Simulation summary

orthorhombic calcium ferrate(IV) (CaFeO3)
functional: a learned potential, quasi-harmonic to first order, at constant pressure, without any electrons' part, on a structure that the potential relaxed and DFT didn't
Cp at 300 K (MLIP): 105.5 J/(mol K)

terbium bismuthide (TbBi) (Fm-3m)
functional: r²SCAN+rVV10
remark: 4f levels left out
energy above the convex hull: 0.0 meV/atom
density of states at the Fermi level: 0.12 per eV per atom
γ_band: 0.56 mJ/(mol K²)
theoretical density: 9.81 g/cm³
formation energy per atom including spin-orbit coupling: -1.130 eV/atom

Sc-Ir-Sn compound Sc8IrSn2 (C2/m)
functional: r2SCAN
energy above the convex hull: 96 meV/atom
energy of cohesion: 4.70 eV/atom
density of states at the Fermi level: 0.71 per eV per atom
γ_band: 18.4 mJ/(mol K²)
theoretical density: 5.21 g/cm³
formation energy per atom including spin-orbit coupling: -0.527 eV/atom

Mo-In-Sn compound Mo2InSn3 (Fmm2)
functional: PBEsol+DMFT
Sommerfeld coefficient γ: 10.968 mJ/(mol K²)

WCo5Ga4 (P4/mmm)
functional: r2SCAN
energy above the convex hull: 24 meV/atom
energy of cohesion: 4.42 eV/atom
density of states at the Fermi level: 0.27 per eV per atom
γ_band: 6.3 mJ/(mol K²)
theoretical density: 10.46 g/cm³
formation energy per atom including spin-orbit coupling: -0.125 eV/atom

W2PtNi (Pmm2)
functional: PBEsol+DMFT
Sommerfeld coefficient γ: 6.948 mJ/(mol K²)

ordered RuAl0.25Ga0.75 (Im-3m)
functional: r2SCAN
coefficient of linear expansion at 300 K averaged over the three principal axes: 9.427 ppm/°C
mode-averaged Grüneisen parameter at T = 300 K: 2.201
Cp (300 K): 48.28 J/(mol K)
298.15 K entropy: 60.74 J/(mol K)

titanium monotelluride (TiTe) (Pnma), double counting: fixed, bands: r2scan, kelvin: 600
functional: r²SCAN+DMFT at 600 K with a fixed double counting
DMFT magnetic-ion character of the band-edge states (lesser of the two edge values, 0 if there is no gap or a broad band defines it): 0.00 %
electronic heat capacity coefficient by DMFT: 5.4 mJ/(mol K²)

amorphous B60H40 at 1.435 g/cm³
functional: r²SCAN+rVV10
remark: a learned potential made the glass
lattice vibrational entropy at 300 K: 0.716 k_B per atom
zero point energy EZP: 180 meV/atom

Rb2Mn3Br8 (rubidium manganese bromide) (R-3m)
functional: r²SCAN+U+rVV10, quasi-harmonic to first order, at constant pressure, with the electrons' part, if any
Cp(300 K) from r2SCAN+U: 322 J/(mol K)

Fe3Ge (iron germanide) (Cmcm)
functional: PBEsol+DMFT
Sommerfeld coefficient γ: 97.80 mJ/(mol K²)

FeIr3 (P63/mmc)
functional: r2SCAN
energy above the convex hull: 40 meV/atom
energy of cohesion: 6.58 eV/atom
density of states at the Fermi level: 0.78 per eV per atom
γ_band: 7.40 mJ/(mol K²)
theoretical density: 19.09 g/cm³
formation energy per atom including spin-orbit coupling: -0.079 eV/atom
experimental value: FeIr3 (chengdeite, Pm-3m): density 19.3 g/cm³ (X-ray density)

Au3In2 with 6/12 substitution of Au atoms by Pt
functional: r2SCAN
relative formation volume ΔVf/V_elements: -1.71 %
enthalpy of formation: -0.391 eV/atom
reaction energy for formation from competing phases: 0.028 eV/atom

Tb-Ni-Ga compound TbNiGa2 (Cmcm)
functional: r2SCAN
energy above the convex hull: 14 meV/atom
density of states at the Fermi level: 0.37 per eV per atom
γ_band: 3.44 mJ/(mol K²)
theoretical density: 8.63 g/cm³

Rb3NI (P-1)
functional: r²SCAN+rVV10
energy above the convex hull: 61 meV/atom
energy of cohesion: 2.44 eV/atom
density of states at the Fermi level: 0.36 per eV per atom
γ_band: 4.30 mJ/(mol K²)
theoretical density: 2.48 g/cm³
formation energy per atom including spin-orbit coupling: -0.691 eV/atom

PrEuTiO4 (praseodymium europium titanium oxide) (Cc)
functional: PET-OMat, harmonic, on a structure that the potential relaxed and DFT didn't
upper-to-lower edge frequency ratio of the lowest phonon band gap (machine-learning potential, 1 if no gap): 1.02
zero-point energy from a machine-learned potential: 49.2 meV/atom
MLIP vibrational entropy S_vib at 298 K: 182.0 J/(mol K)

Ti-Au-Zn compound Ti3Au2Zn4 (C2/m)
functional: r2SCAN
energy above the convex hull: 23 meV/atom
energy of cohesion: 3.32 eV/atom
density of states at the Fermi level: 0.54 per eV per atom
γ_band: 11.43 mJ/(mol K²)
theoretical density: 9.40 g/cm³
formation energy per atom including spin-orbit coupling: -0.362 eV/atom

Ti3VN4 (titanium vanadium nitride) (Pm-3m)
functional: r2SCAN
S_vib(50 K): 1.6 J/(mol K)
S_vib(100 K): 18.4 J/(mol K)
S_vib(200 K): 71.2 J/(mol K)
S_vib(298 K): 122.4 J/(mol K)
S_vib(600 K): 240.0 J/(mol K)
S_vib(1000 K): 336.8 J/(mol K)

wurtz-stannite Cu2FeSiS4
functional: r2SCAN
constant-volume heat capacity at 50 K: 44.8 J/(mol K)
constant-volume heat capacity at 100 K: 95.2 J/(mol K)
constant-volume heat capacity at 200 K: 152.8 J/(mol K)
constant-volume heat capacity at 298 K: 174.4 J/(mol K)
constant-volume heat capacity at 600 K: 192.8 J/(mol K)
constant-volume heat capacity at 1000 K: 196.8 J/(mol K)

La2Ir2Si (C2/c)
functional: r2SCAN
energy above the convex hull: 56 meV/atom
energy of cohesion: 6.28 eV/atom
density of states at the Fermi level: 0.59 per eV per atom
γ_band: 7.00 mJ/(mol K²)
theoretical density: 10.55 g/cm³
formation energy per atom including spin-orbit coupling: -0.912 eV/atom

gamma-trititanium pentoxide (Ti3O5), -3.6% strain along [100], no Poisson relaxation
functional: PBEsol+DMFT
Sommerfeld coefficient γ: 12.328 mJ/(mol K²)

BaSbO2Cl (Cmcm)
functional: r2SCAN
constant-volume heat capacity at 50 K: 34.5 J/(mol K)
constant-volume heat capacity at 100 K: 65.5 J/(mol K)
constant-volume heat capacity at 200 K: 95.5 J/(mol K)
constant-volume heat capacity at 298 K: 108.5 J/(mol K)
constant-volume heat capacity at 600 K: 120.0 J/(mol K)
constant-volume heat capacity at 1000 K: 123.0 J/(mol K)

ZrTaTi2V2Ru2 (P-4m2)
functional: PBEsol+DMFT
Sommerfeld coefficient γ: 67.984 mJ/(mol K²)

Ti-Cu-Zn compound TiCu4Zn8 (I4/mmm)
functional: r2SCAN
energy above the convex hull: 41 meV/atom
energy of cohesion: 2.59 eV/atom
density of states at the Fermi level: 0.37 per eV per atom
γ_band: 11.3 mJ/(mol K²)
theoretical density: 7.80 g/cm³

corundum-type titanium sesquioxide (Ti2O3)
functional: PBEsol+DMFT
Sommerfeld coefficient γ: 10.055 mJ/(mol K²)

Mn-Fe-Sn compound MnFeSn4 (I4/mcm)
functional: r2SCAN
energy above the convex hull: 93 meV/atom
energy of cohesion: 3.41 eV/atom
density of states at the Fermi level: 0.27 per eV per atom
γ_band: 3.78 mJ/(mol K²)
theoretical density: 7.88 g/cm³
formation energy per atom including spin-orbit coupling: 0.079 eV/atom

Co2NiB (cobalt nickel boride) (I-4), (100) slab, 8.4 Å thick film
functional: PBEsol+DMFT
Sommerfeld coefficient γ: 64.60 mJ/(mol K²)

L12 Pt3Pd, lattice fixed to that of Pt3Ag
functional: PBEsol+DMFT
Sommerfeld coefficient γ: 18.640 mJ/(mol K²)

Mn5SiC (Cmcm)
functional: r2SCAN
energy above the convex hull: 15 meV/atom
energy of cohesion: 4.24 eV/atom
density of states at the Fermi level: 0.56 per eV per atom
γ_band: 9.31 mJ/(mol K²)
theoretical density: 6.69 g/cm³
experimental value: Mn5SiC (Cmc21): Sommerfeld coefficient 83.3 mJ/(mol K²) (from 5 to 21 K, from the heat capacity, on a polycrystal), density 6.67 g/cm³ (X-ray density, X-ray diffraction)

V3IrN (Pm-3m)
functional: PBEsol+DMFT
Sommerfeld coefficient γ: 11.890 mJ/(mol K²)

KSiH3 (P21/m)
functional: PBEsol
remark: doubtful
coefficient of linear expansion at 300 K averaged over the three principal axes: 58.04 ppm/°C
mode-averaged Grüneisen parameter at T = 300 K: 1.522
Cp (300 K): 78.55 J/(mol K)
298.15 K entropy: 95.80 J/(mol K)

orthorhombic iron diselenide (FeSe2), P = 8 GPa
functional: r2SCAN
lowest zone-center optical phonon frequency (negative if imaginary): 157.8 cm⁻¹
coefficient of linear expansion at 300 K averaged over the three principal axes: 6.811 ppm/°C
mode-averaged Grüneisen parameter at T = 300 K: 1.407
Cp (300 K): 67.14 J/(mol K)
298.15 K entropy: 72.15 J/(mol K)
experimental value: FeSe2 (ferroselite, Pnnm) at ambient pressure: standard entropy 20.76 cal/(mol K) (298 K); FeSe2 (marcasite, Pnnm) at ambient pressure: heat capacity 72.96 J/(mol K) (298.68 K)